DFT results

In₃Ga₂P₂Sb₃ (R3m), -0.5% uniaxial strain along [0001] by r²SCAN+D4 → computed E_gap 0.0 eV
CePa₃Se₈ (R3̄m) by r²SCAN+rVV10 → computed E_gap 0.0 eV
SnAt₂, sheet, two layers, parallel, At over Sn by LDA+SOC → computed E_gap 0.8 eV
Sr3Mg2P4 (C2/m) by hybrid DFT (HSE06) → computed E_gap 0.5 eV
CuScSnTe₃ (Pnma) by hybrid DFT (HSE06) → computed E_gap 0.9 eV
Sc2ZrAl5 (I4/mmm) by DFT (r2SCAN) → computed E_gap 0.0 eV
titanium borate (C2/c) by r²SCAN+U → computed E_gap 1.6 eV
zirconium tungstate (P2₁3) by G0W0 with spin-orbit coupling → computed E_gap 6.0 eV; vs measured: optical gap 4.0 eV (at an unstated temperature)
Ra2EuRhO6 (Fm-3m) by hybrid DFT (HSE06) → computed E_gap 0.4 eV
potassium hexachlorotantalate(IV) (Fm3̄m), -0.5% biaxial strain in the (110) plane by DFT (PBEsol) → computed E_gap 0.0 eV
Pd₃Al (P4/mbm) by hybrid DFT (HSE06) → computed E_gap 0.0 eV
MgGa2Se2Te2 (C2), +1% biaxial strain in the (100) plane by hybrid DFT (HSE06) → computed E_gap 2.3 eV
Cs2TiS3 (Cmcm) by hybrid DFT (HSE06) → computed E_gap 2.3 eV
TaVO4 (Cmmm) by hybrid DFT (HSE06) → computed E_gap 2.2 eV
Mg₅Y (Cmmm) by hybrid DFT (HSE06) → computed E_gap 0.0 eV
anti-K2NiF4-type Ca₄Sb₂O by hybrid DFT (HSE06) → computed E_gap 1.5 eV
ZrCo₃B (Pm3̄m) by r²SCAN+SOC → computed E_gap 0.0 eV
BiAl₃O₆ (R3̄) by hybrid DFT (HSE06) → computed E_gap 4.2 eV
CaLu1.5Al0.5O4 (Pnma), random alloy by hybrid DFT (HSE06) → computed E_gap 5.4 eV
CrPt₉Ag₂ (P4/mmm), no spin by hybrid DFT (HSE06) → computed E_gap 0.0 eV
Co₃Ge (Cmcm), spins ferromagnetic by SOGGA11 → computed E_gap 0.0 eV
NiPt (I4₁/amd) by hybrid DFT (HSE06) → computed E_gap 0.0 eV; vs measured: Pt0.5Ni0.5 (alloy, disordered fcc, Fm-3m): band gap 0 eV (a metal, no gap)
Cd₃STe₂ (Imm2) by hybrid DFT (HSE06) → computed E_gap 1.5 eV
LiRaFeF₆ (P312) by hybrid DFT (HSE06) → computed E_gap 5.4 eV